Simulation summary

GaScAg₂Se₄ in I-4, No. 82 was studied in HSE06, where its calculated E_g equals 2.46 eV. Within r²SCAN, Nb₂CaK₂O₇ in I4/mmm, No. 139 is found to have a calculated E_g of 1.93 eV. Within HSEsol, rhombohedral V₂O₃ ((10-10) in-plane biaxial strain of -2.4%) (remark: doubtful) is found to have a calculated E_g of 0.84 eV. When unstrained V2O3 (monoclinic, antiferromagnetic insulator, C2/c) is measured, the band gap is 0.75 eV (single crystal, optical conductivity). Within r²SCAN, Si₃₉C₄₁ in P1, No. 1 is found to have a calculated E_g of 2.59 eV. TiCu₃O₄ in P2₁/c, No. 14 was studied in HSE06, where its calculated E_g equals 2.21 eV. As measured, TiCu3O4 (phase not stated) has an optical gap of 2.15 eV (powder, Tauc plot with exponent 1/2, UV-Vis DRS Tauc plot). Bi₂SbTe₃ in P-3m1, No. 164 (-4.5% uniaxial strain parallel to [0001]) was studied in HSEsol, where its calculated E_g equals 0.00 eV. Within HSE06, NbFeO₄ in C2/m, No. 12 is found to have a calculated E_g of 3.67 eV. When NbFeO4 (phase not stated) is measured, the band gap is 2.05 eV (indirect, photoelectrolysis quantum efficiency). Rh₂NiLi₂O₆ in C2/m, No. 12 was studied in HSE06, where its calculated E_g equals 0.37 eV. Within HSE06, Zn₂SnMgTe₄ in I-4, No. 82 is found to have a calculated E_g of 1.24 eV. ordered MoSi₀.₅Ge₁.₅ in C2, No. 5 was studied in SCAN, where its calculated E_g equals 0.00 eV. Within HSE06, ordered Mg₀.₅Zn₀.₅IrGa in P-3m1, No. 164 is found to have a calculated E_g of 0.00 eV. Within HSE06, Ga₃IrY₂ in Cm, No. 8 is found to have a calculated E_g of 0.00 eV. Within HSE06, GaCdAgF₆ in P-31c, No. 163 is found to have a calculated E_g of 3.67 eV. Within HSE06, Pd₁₀TlNa₃Se₁₂ in Amm2, No. 38 is found to have a calculated E_g of 1.00 eV. Ga₆PdCa in P4/mmm, No. 123 (lattice fixed to that of CaPdAl₆) was studied in MS-PBEl, where its calculated E_g equals 0.00 eV. HfVCl6 in P-31c was studied in HSE06, where its calculated E_g equals 3.27 eV. AlZnCa in C2/m, No. 12 was studied in r²SCAN, where its calculated E_g equals 0.00 eV. ZrIn₂Cl₆ in R-3, No. 148 (lattice fixed to that of In₂ZrBr₆) was studied in DSH, where its calculated E_g equals 4.72 eV. Within r²SCAN, Cu2IrAg in P4/mmm is found to have a calculated E_g of 0.00 eV. Within HSE06, Hg₂TlCl₅ in P2₁/m, No. 11 is found to have a calculated E_g of 3.79 eV. In₂Pd₃Ni in P-3m1, No. 164 (lattice fixed to that of NiCu₃In₂) was studied in GGA-PBEsol, where its calculated E_g equals 0.00 eV. Within r2SCAN+rVV10, Rb2Na2TeS in P4mm is found to have a calculated E_g of 2.49 eV. Within HSE12, Al₅GaN₅P in P3m1, No. 156 (+3% (0001) biaxial strain, out-of-plane dimension fixed) is found to have a calculated E_g of 0.00 eV. Within r2SCAN0, InCu₂BSe₄ in Aem2, No. 39 is found to have a calculated E_g of 1.81 eV. Within HSE12s, the (100) surface of TlSbF6 in C2/m (3.8 Å film) is found to have a calculated E_g of 6.09 eV. BiAcOSe₂ in P4/nmm, No. 129 was studied in HSE06, where its calculated E_g equals 1.03 eV. Within HSE06, Ba2OF2 in Ibam is found to have a calculated E_g of 4.83 eV. U3O8 in P-31m was studied in TM (remark: doubtful), where its calculated E_g equals 0.00 eV. As measured, U3O8 (Amm2) has a band gap of 1.89 eV (film, UV-vis spectroscopy). Within r2SCAN+U, MnCoLaSrO₆ in Cm, No. 8 is found to have a calculated E_g of 1.26 eV. Within r2SCAN+rVV10, HgC₆As in P3, No. 143 is found to have a calculated E_g of 0.00 eV. Within r²SCAN, SnAuAg₄ in C2/m, No. 12 is found to have a calculated E_g of 0.00 eV. Within HSE06, Ag₄SbBi in F-43m, No. 216 is found to have a calculated E_g of 0.00 eV.